{"compound": "CoTi2", "space_group": "#139", "system": "at a pressure of 4 GPa", "method": "HISS", "lowest Γ-point phonon frequency excluding acoustic modes (imaginary reported as negative) [cm⁻¹]": 246.3}
{"compound": "ThCr2Si2-type Ir2TbSi2", "method": "r2SCAN", "remark": "metallic, and in good metals electrons carry most of the heat", "Wiedemann–Franz electronic thermal conductivity at room temperature [W/(m·K)]": 39, "K/μ": 1.63, "longitudinal acoustic velocity [km s⁻¹]": 5.32, "shear wave velocity [km s⁻¹]": 3.09, "v_m [km s⁻¹]": 3.43, "Debye temperature θ_D [K]": 402, "κ_ph,min [W/(m·K)]": 0.99}
{"compound": "C10H6Te2", "space_group": "#2", "method": "r2SCAN+D3(BJ)", "volume [Å^3/atom]": 12.6, "experiment": "volume 13.11 Å³/atom (298 K, diffraction)"}
{"compound": "Pd2Mg3Y", "space_group": "#71", "method": "r2SCAN", "ħω_p [eV]": 4.03, "root mean square (RMS) electron velocity on the Fermi surface [×10⁵ m/s]": 5.44, "ρ_0λ product [×10⁻¹⁶ Ω m²]": 18.4, "ω_p,min [eV]": 2.90, "ω_p,max [eV]": 4.94, "product of bulk resistivity and mean free path (ρ_0λ) along the optimal axis [×10⁻¹⁶ Ω m²]": 12.6}
{"compound": "breithauptite (NiSb)", "space_group": "P63/mmc", "method": "r2SCAN, at 300 K with vibrations", "r2SCAN volume at room temperature including vibrational effects [Å^3/atom]": 17.35, "experiment": "volume 17.22 Å³/atom (diffraction)"}
{"compound": "NpCdBa2O6", "space_group": "#14", "method": "r2SCAN+U", "volume [Å^3/atom]": 15.9}
{"compound": "Al3Zn3Ta2", "space_group": "#47", "method": "r2SCAN", "average net Bader charge per Ta atom [e]": -0.20, "average net Bader charge per Zn atom [e]": -0.52, "average net Bader charge per Al atom [e]": 0.66}
{"compound": "LiBH4 phase III", "method": "r2SCAN", "electron effective mass m_e* along the c direction [m_e]": 0.58, "electron mass parallel to the a-axis [m_e]": 0.63, "effective electron mass in the b direction [m_e]": 1.2}
{"compound": "ScW3Re", "space_group": "R3m", "method": "r2SCAN", "mass per unit volume [g/cc]": 16.04, "E_coh [eV atom⁻¹]": 7.10, "DOS(E_F) [per eV per atom]": 0.41}
{"compound": "Ta2Bi2PbO9", "space_group": "#139", "method": "MN15-L", "computed bandgap [eV]": 2.38}
{"compound": "Zn3Cu2", "space_group": "#43", "system": "neutral carbon interstitial (C_i), supercell of 30 atoms, under zinc-rich conditions", "method": "MACE-MPA-0 (machine-learned potential)", "defect formation energy [eV]": 2.85}
{"compound": "CuPt3Fe2", "space_group": "#123", "method": "r2SCAN", "net magnetic moment μ [Bohr magnetons per atom]": 1.23}
{"compound": "Mn2CrI6", "space_group": "#12", "system": "biaxially strained by +1% in the (001) plane", "method": "PBEsol+SOC", "net magnetic moment μ [Bohr magnetons per atom]": 1.56}
{"compound": "TiLaN2", "space_group": "#129", "method": "r2SCAN+rVV10", "smallest eigenvalue of the plasma frequency tensor [eV]": 3.45, "principal plasma energy ratio ħω_p,mid/ħω_p,max": 1, "solar absorptance of a flat surface [%]": 55, "daylight transmittance at a film thickness of 10 nm [%]": 78, "localized surface plasmon resonance quality factor −ε_1/ε_2 at 633 nm": 0.56, "reflectance at 633 nm [%]": 46}
{"compound": "Y2MnIr3", "space_group": "P63/mmc", "method": "r2SCAN", "ΔE_f [eV atom⁻¹]": -0.81}
{"compound": "Y2Ge3", "space_group": "#71", "system": "(1 0 1) surface plane, terminated by Ge over Y", "method": "r2SCAN", "workfunction [eV]": 3.96}
{"compound": "BH3Se", "space_group": "#26", "method": "r2SCAN+SOC", "SOC-induced valence-band spin splitting [meV]": 12, "valence-band spin-splitting coefficient α [eV Å]": 0.23, "spin splitting of the conduction band [meV]": 11}
{"compound": "CrSrAsO6", "space_group": "#149", "system": "T = 300 K", "method": "r2SCAN+U", "phononic part of the thermal conductivity for heat flow along the crystallographic a axis [W/(m·K)]": 5.4, "lattice thermal conductivity along [010] [W/(m·K)]": 5.4, "lattice thermal conductivity κ_l in the c direction [W/(m·K)]": 3.3}
{"compound": "scheelite VDyO4", "system": "T = 600 K", "method": "r2SCAN", "third- to second-order force ratio F_3/F_2 in percent at classical thermal displacements": 20, "percentage contribution of four-phonon processes to the scattering of heat-carrying phonons": 6, "off-diagonal contribution to lattice thermal conductivity in percent": 15}
{"compound": "orthorhombic SiP", "space_group": "Cmc21", "method": "r2SCAN+rVV10", "root-mean-square displacement of silicon atoms along a at 298 K [Å]": 0.085, "rms vibrational amplitude of Si in the b direction at 298 K [Å]": 0.085, "rms displacement of Si along c at 298 K [Å]": 0.111, "root-mean-square displacement of phosphorus atoms along a at 298 K [Å]": 0.087, "rms vibrational amplitude of P in the b direction at 298 K [Å]": 0.094, "rms displacement of P along c at 298 K [Å]": 0.109}
{"compound": "Ru2As2TeSe", "space_group": "P-1", "system": "at 4 GPa", "method": "PBEsol", "computed E_g (direct) [eV]": 0.952}
{"compound": "LiNbO2", "space_group": "P63/mmc", "system": "gap: G0W0, wavelength: 1550, thickness: 500", "method": "an independent-particle absorption spectrum (r2SCAN, shifted to G0W0's gap)", "computed blueshift of the optical absorption onset from the electronic band gap [eV]": 0.00, "optical constant n at 1550 nm": 2.81, "1550 nm birefringence": 0.984}
{"compound": "In2Nb3Hf", "space_group": "#1", "system": "-3% equibiaxial strain in (001), other strain components zero", "method": "r2SCAN", "DOS within ~0.4 eV of E_F [states/eV per atom]": 0.680, "E_strained − E_unstrained [meV/atom]": 36.64, "average in-plane stress (tensile positive) [GPa]": -10.74}
{"compound": "InPd14Sc", "space_group": "#123", "method": "r2SCAN", "real part of the relative permittivity at 633 nm": -9.9, "imaginary part of the dielectric constant at a wavelength of 633 nm": 19}